Computed values

* orthorhombic TiS3 (titanium trisulfide) [Cmcm]: GW (G0W0 from r²SCAN) calculated VBM–CBM gap 1.0 eV [lab value: TiS3 (P21/m): optical gap 1.0 eV (rounded literature value)]
* MgInAlTe4 [I-4], at 300 K: r²SCAN+rVV10 lattice heat conductivity 3.5 W/m-K, monoisotopic lattice thermal conductivity 3.5 W/m-K, phonon thermal conductivity for a grain size of 100 nm 2.0 W/m-K, lattice thermal diffusivity αL 3.0 mm²/s, ρc_v 1.17 MJ/(m³ K), anharmonic phonon line width in % of frequency (heat-capacity-weighted average) 0.93
* BaMn2Ge2 [I4/mmm], +1% biaxial strain in the (001) plane: SevenNet-l3i5 (machine-learned potential) (remark: doubtful: it relaxed to a cell whose proportions differ from the given one's by over 8%) strain-induced change in total energy 1.010 meV atom⁻¹, mean in-plane normal stress in the tension-positive convention 0.726 GPa
* orthorhombic Rb2As2P [Fmmm]: r²SCAN+rVV10 avg. Bader charge (Rb) 0.77 e, avg. Bader charge (As) -0.45 e, avg. Bader charge (P) -0.64 e
* orthorhombic LiBC2O4F2 [Cmcm]: r²SCAN ΔE_hull 82 meV atom⁻¹, atomisation energy per atom 5.63 eV atom⁻¹, D_calc 2.11 g/cc
* trigonal In2AlP2As [P3m1]: PET-MAD-S 1.6 (machine-learned potential) bulk elastic modulus 66 GPa
* AgAuS [P21/m], holes: HSE06 + spin-orbit coupling thermopower S with 1e+18 carriers/cm³ at 600 K 546 uV/K, thermopower S with 1e+19 carriers/cm³ at 600 K 350 uV/K, thermopower S with 1e+20 carriers/cm³ at 600 K 170 uV/K, thermopower S with 1e+21 carriers/cm³ at 600 K 59 uV/K
* B0.969Al0.031As [F-43m], random alloy: HSE X-valley bandgap measured from the VBM 2.05 eV
* delafossite CoPdO2 [R-3m]: HSEsol a-axis lattice constant 2.798 Å, cell parameter along the c axis 17.470 Å [lab value: a = 2.83, c = 17.743 Å (delafossite)]
* triclinic NaPr(SeO4)2 [P-1], Cl dopant on an O site, Wyckoff site 2i, x = 0.27, y = 0.8, z = 0.98: r²SCAN with HSE06 band edges (remark: further charges may be stable) number of unpaired spins in charge state +1 0.00, number of unpaired spins in charge state 0 1, number of unpaired spins in charge state -1 0.00
* MnZn2H5 [Imm2]: r²SCAN electron effective mass me* along the c direction 1.3 m0, electron mass parallel to the b-axis 1.5 m0, effective electron mass in the a direction 6.2 m0
* Ba6PoO8 [Fm-3m]: r²SCAN shifted to the HSE06 gap n∞ 2.01, ion-clamped dielectric constant 4.05, optical constant n at 589 nm 2.09, V-number 17, photon energy hν at the 1 per micron onset of direct absorption 3.84 eV, calculated E_onset − Eg 0.61 eV